Computed values

Task: estimate the PBEsol result for Rb2SrCaP2 (P-4m2).
Answer: atomic volume 34 Å3/atom

Q: What does r²SCAN give for Ti4IrZn3 (P4/mmm)?
A: The minimum titanium–iridium bond distance d_min is 2.69 Å and the minimum titanium–zinc bond distance d_min is 2.69 Å.

Task: estimate the r²SCAN result for the (001) surface of Cu2LiKCl4 (No. 23) (12.0 Å thick film).
Answer: surface EA 2.7 eV

Q: What does r²SCAN give for TlCdLa (No. 194)?
A: The atomic volume is 28 Å3/atom.

Task: estimate the TASK result for AgInSe2 (No. 113) (at the lattice parameters of YAgSe2).
Answer: calculated VBM–CBM gap 0.0 eV
Experiment gives unstrained AgInSe2 (chalcopyrite, I-42d) a band gap of 1.23 eV.

Task: estimate the r²SCAN result for AuNa2RbO2 (No. 58).
Answer: minimum gold–oxygen bond distance d_min 2.01 Å, minimum sodium–oxygen bond distance d_min 2.24 Å and minimum rubidium–oxygen bond distance d_min 2.99 Å

Task: estimate the r²SCAN result for Rh6La2P (No. 225).
Answer: D(EF) 0.92 per eV per atom

Task: estimate the r²SCAN result for Al3Sc9O2 (No. 164).
Answer: E_f -1.2 eV per atom

Task: estimate the r²SCAN result for GaZnCa (No. 12) (remark: metallic, and in good metals electrons carry most of the heat).
Answer: bulk modulus divided by modulus of rigidity 1.35, compressional wave velocity 4.83 km/s, vt 2.95 km/s, average acoustic velocity 3.25 km/s, Debye temperature (ΘD) 353 K and amorphous limit of the lattice thermal conductivity 0.79 W/m-K

Q: What does RPBE give for Ga2Cu3Sr (No. 63)?
A: The adsorption energy of atomic nitrogen at the GGA-RPBE level is 0.51 eV.

Task: estimate the r²SCAN result for Tb (Im-3m).
Answer: atomic volume 32 Å3/atom
In experiments on it, the volume is 32.48 Å³/atom (diffraction).

Task: estimate the HSE06+SOC result for electrons in BaSr4S5 (Immm).
Answer: thermoelectric power (TEP) at 600 K with doping of 1e+18 per cubic centimetre -583 μV/K, thermoelectric power (TEP) at 600 K with doping of 1e+19 per cubic centimetre -386 μV/K, thermoelectric power (TEP) at 600 K with doping of 1e+20 per cubic centimetre -196 μV/K and thermoelectric power (TEP) at 600 K with doping of 1e+21 per cubic centimetre -64 μV/K